Calculated properties

Task: estimate the PBEsol+DMFT result for Ru2Pt (space group I4/mmm).
Answer: Sommerfeld coefficient γ 7.290 mJ/(mol K²)

Q: What does PBEsol+DMFT give for orthorhombic Mn2B2Ge (space group Cmmm, orthorhombic)?
A: The Sommerfeld coefficient γ is 28.685 mJ/(mol K²).

Q: What does PBEsol+DMFT give for monoclinic Ru2IrCo4 (space group Cm, monoclinic)?
A: The Sommerfeld coefficient γ is 52.087 mJ/(mol K²).

Task: estimate the DFT-r2SCAN result for IrPdGe2 (space group P21/m).
Answer: energy above hull (E_hull) 0.0 meV/atom, crystal binding energy relative to isolated atoms 5.16 eV per atom, DOS at the Fermi level 0.21 per eV per atom, bare Sommerfeld coefficient 1.96 mJ/(mol K²), ρ_calc 11.59 g/cm³ and SOC-corrected formation energy -0.401 eV per atom

Task: estimate the DFT-r2SCAN result for hexagonal scandium tellurite (Sc2(TeO3)3) (space group P63/m, hexagonal).
Answer: constant-volume heat capacity at 50 K 60 J/(mol K), constant-volume heat capacity at 100 K 130 J/(mol K), constant-volume heat capacity at 200 K 221 J/(mol K), constant-volume heat capacity at 298 K 269 J/(mol K), constant-volume heat capacity at 600 K 322 J/(mol K) and constant-volume heat capacity at 1000 K 339 J/(mol K)

Q: What does r2SCAN+U give for rhombohedral Sr3ScCrO6 (space group R-3c, rhombohedral)?
A: The constant-volume heat capacity at 50 K is 31 J/(mol K), the constant-volume heat capacity at 100 K is 95 J/(mol K), the constant-volume heat capacity at 200 K is 183 J/(mol K), the constant-volume heat capacity at 298 K is 223 J/(mol K), the constant-volume heat capacity at 600 K is 260 J/(mol K) and the constant-volume heat capacity at 1000 K is 268 J/(mol K).

Q: What does r2SCAN, harmonic, at constant volume give for monoclinic PaSbO5 (space group C2/c, monoclinic)?
A: The constant-volume heat capacity at 298 K (r2SCAN, harmonic approximation) is 134.4 J/(mol K).

Task: estimate the PBEsol+DMFT result for tetragonal Mn4VFeGe2N2 (space group I422, tetragonal).
Answer: Sommerfeld coefficient γ 109.1 mJ/(mol K²)

Q: What does PBEsol+DMFT give for HfTi3C3Si (space group R3m) (+1% uniaxial strain along [0001], other dimensions held)?
A: The Sommerfeld coefficient γ is 6.456 mJ/(mol K²).

Q: What does DFT-r2SCAN give for cubic Co2ZnAl (space group Fm-3m, cubic)?
A: The energy above hull (E_hull) is 96 meV/atom, the crystal binding energy relative to isolated atoms is 3.83 eV per atom, the DOS at the Fermi level is 0.31 per eV per atom, the bare Sommerfeld coefficient is 2.96 mJ/(mol K²) and the ρ_calc is 7.60 g/cm³.

Task: estimate the DFT-r2SCAN result for tetragonal Sr2Pt4BiSb3 (space group P-4m2, tetragonal).
Answer: energy above hull (E_hull) 12 meV/atom, crystal binding energy relative to isolated atoms 4.42 eV per atom, DOS at the Fermi level 0.39 per eV per atom, bare Sommerfeld coefficient 9.3 mJ/(mol K²), ρ_calc 10.62 g/cm³ and SOC-corrected formation energy -0.746 eV per atom

Q: What does r2SCAN+rVV10 give for Ba2RhP (space group Amm2)?
A: The energy above hull (E_hull) is 36 meV/atom, the crystal binding energy relative to isolated atoms is 4.31 eV per atom, the DOS at the Fermi level is 0.20 per eV per atom, the bare Sommerfeld coefficient is 1.92 mJ/(mol K²) and the ρ_calc is 6.00 g/cm³.

Q: What does DFT-r2SCAN give for cubic Mn2TiGe (space group Fm-3m, cubic)?
A: The energy above hull (E_hull) is 160 meV/atom, the crystal binding energy relative to isolated atoms is 4.03 eV per atom, the DOS at the Fermi level is 0.56 per eV per atom, the bare Sommerfeld coefficient is 5.28 mJ/(mol K²) and the ρ_calc is 6.83 g/cm³.

Task: estimate the PBEsol+DMFT result for tetragonal Mo2IrSi3 (space group P4/mmm, tetragonal).
Answer: Sommerfeld coefficient γ 9.978 mJ/(mol K²)

Task: estimate the DFT-PBEsol result for orthorhombic HfNi2Si2 (space group Fmmm, orthorhombic).
Answer: mean coefficient of linear thermal expansion at T = 300 K 8.596 ×10⁻⁶ K⁻¹, Grüneisen coefficient at a temperature of 300 K 1.780, isobaric heat capacity Cp at T = 300 K 111.55 J/(mol K) and 298.15 K entropy 130.60 J/(mol K)

Q: What does DFT-r2SCAN give for orthorhombic calcium metagermanate perovskite (CaGeO3)?
A: The constant-volume heat capacity at 50 K is 7.5 J/(mol K), the constant-volume heat capacity at 100 K is 33.0 J/(mol K), the constant-volume heat capacity at 200 K is 74.0 J/(mol K), the constant-volume heat capacity at 298 K is 95.0 J/(mol K), the constant-volume heat capacity at 600 K is 115.5 J/(mol K) and the constant-volume heat capacity at 1000 K is 121.0 J/(mol K).

Task: estimate the DFT-PBEsol result for tetragonal TiVC2 (space group P4/mmm, tetragonal).
Answer: mean coefficient of linear thermal expansion at T = 300 K 6.515 ×10⁻⁶ K⁻¹, Grüneisen coefficient at a temperature of 300 K 1.851, isobaric heat capacity Cp at T = 300 K 70.36 J/(mol K) and 298.15 K entropy 53.32 J/(mol K)

Task: estimate the DFT-r2SCAN result for tetragonal LaIr2Ge2 (space group I4/mmm, tetragonal).
Answer: energy above hull (E_hull) 10 meV/atom, crystal binding energy relative to isolated atoms 6.05 eV per atom, DOS at the Fermi level 0.31 per eV per atom, bare Sommerfeld coefficient 3.65 mJ/(mol K²), ρ_calc 11.86 g/cm³ and SOC-corrected formation energy -0.843 eV per atom

Q: What does PBEsol+DMFT give for monoclinic Ni3Ag6InSb (space group Cm, monoclinic)?
A: The Sommerfeld coefficient γ is 21.43 mJ/(mol K²).

Task: estimate the DFT-r2SCAN result for tetragonal La6MgZn (space group I4/mmm, tetragonal).
Answer: energy above hull (E_hull) 20 meV/atom, crystal binding energy relative to isolated atoms 3.46 eV per atom, DOS at the Fermi level 0.75 per eV per atom, bare Sommerfeld coefficient 14.08 mJ/(mol K²) and ρ_calc 5.67 g/cm³

Q: What does DFT-r2SCAN give for orthorhombic Ba2Ag3Au (space group Fmmm, orthorhombic)?
A: The energy above hull (E_hull) is 0.0 meV/atom, the crystal binding energy relative to isolated atoms is 3.12 eV per atom, the DOS at the Fermi level is 0.34 per eV per atom, the bare Sommerfeld coefficient is 4.80 mJ/(mol K²), the ρ_calc is 7.50 g/cm³ and the SOC-corrected formation energy is -0.431 eV per atom.

Q: What does DFT-PBEsol give for scheelite strontium tungstate (SrWO4)?
A: The mean coefficient of linear thermal expansion at T = 300 K is 11.82 ×10⁻⁶ K⁻¹, the Grüneisen coefficient at a temperature of 300 K is 1.143, the isobaric heat capacity Cp at T = 300 K is 116.64 J/(mol K) and the 298.15 K entropy is 141.72 J/(mol K).
Measurements on it find a linear thermal expansion coefficient of 10 10⁻⁶/K (scheelite, single crystal, along b), a heat capacity of 31.413 cal/(mol K) (298 K) and a standard entropy of 138 J/(mol K) (tetragonal).

Q: What does DFT-r2SCAN give for orthorhombic LaCu2Al5 (space group Immm, orthorhombic)?
A: The energy above hull (E_hull) is 0.0 meV/atom, the crystal binding energy relative to isolated atoms is 4.13 eV per atom, the DOS at the Fermi level is 0.29 per eV per atom, the bare Sommerfeld coefficient is 5.52 mJ/(mol K²) and the ρ_calc is 4.75 g/cm³.

Task: estimate the DFT-r2SCAN result for orthorhombic Zn2(TeO3)F2 (space group Pnma, orthorhombic).
Answer: constant-volume heat capacity at 50 K 31.2 J/(mol K), constant-volume heat capacity at 100 K 83.2 J/(mol K), constant-volume heat capacity at 200 K 139.2 J/(mol K), constant-volume heat capacity at 298 K 164.0 J/(mol K), constant-volume heat capacity at 600 K 188.8 J/(mol K) and constant-volume heat capacity at 1000 K 195.2 J/(mol K)

Q: What does PET-OMAD-S (machine-learned potential) give for tetragonal CuAl3P2Se2 (space group P-4m2, tetragonal)?
A: The lowest ω_opt(Γ) (< 0 if imaginary) is 67.21 cm-1, the mean coefficient of linear thermal expansion at T = 300 K is 5.375 ×10⁻⁶ K⁻¹, the Grüneisen coefficient at a temperature of 300 K is 0.711, the isobaric heat capacity Cp at T = 300 K is 175.44 J/(mol K) and the 298.15 K entropy is 219.28 J/(mol K).

Task: estimate the a learned potential, harmonic, at constant volume, on a structure that the potential relaxed and DFT didn't result for tetragonal chromium niobate (CrNbO4) (space group I-4m2, tetragonal).
Answer: MLIP harmonic CV(298 K) 109.2 J/(mol K)

Task: estimate the PBEsol+DMFT result for RuN2 (space group Pnnm).
Answer: Sommerfeld coefficient γ 3.921 mJ/(mol K²)

Q: What does r2SCAN+rVV10 give for monoclinic La6As2Te3S (space group C2/m, monoclinic)?
A: The energy above hull (E_hull) is 6 meV/atom, the crystal binding energy relative to isolated atoms is 5.49 eV per atom, the DOS at the Fermi level is 0.39 per eV per atom, the bare Sommerfeld coefficient is 11.0 mJ/(mol K²), the ρ_calc is 6.28 g/cm³ and the SOC-corrected formation energy is -1.981 eV per atom.

Task: estimate the DFT-r2SCAN result for CoCu (space group P-3m1).
Answer: energy above hull (E_hull) 52 meV/atom, crystal binding energy relative to isolated atoms 4.26 eV per atom, DOS at the Fermi level 0.59 per eV per atom, bare Sommerfeld coefficient 2.78 mJ/(mol K²) and ρ_calc 9.16 g/cm³

Q: What does PBEsol+DMFT give for MoSe2F (space group R-3m) (remark: doubtful: the cell's symmetry or starting geometry may have kept it from a lower structure)?
A: The Sommerfeld coefficient γ is 5.972 mJ/(mol K²).

Q: What does PET-OMAD-S (machine-learned potential) give for zinc-blende GaN (space group F-43m)?
A: The mean coefficient of linear thermal expansion at T = 300 K is 4.111 ×10⁻⁶ K⁻¹, the Grüneisen coefficient at a temperature of 300 K is 0.849, the isobaric heat capacity Cp at T = 300 K is 35.92 J/(mol K) and the 298.15 K entropy is 33.52 J/(mol K).
Measurements on GaN (P63mc) find a standard entropy of 36.5 J/(mol K) (powder, 298 K, heat-capacity calorimetry). Measurements on GaN (hexagonal, P63mc) find a linear thermal expansion coefficient of 5.59 10⁻⁶/K (used for in-plane mismatch). Measurements on GaN (wurtzite, P63mc) find a heat capacity of 36.8 J/(mol K) (300 K).

Q: What does DFT-r2SCAN give for MgZn4Ga5 (space group C2/m)?
A: The energy above hull (E_hull) is 102 meV/atom, the crystal binding energy relative to isolated atoms is 2.13 eV per atom, the DOS at the Fermi level is 0.24 per eV per atom, the bare Sommerfeld coefficient is 5.7 mJ/(mol K²) and the ρ_calc is 5.91 g/cm³.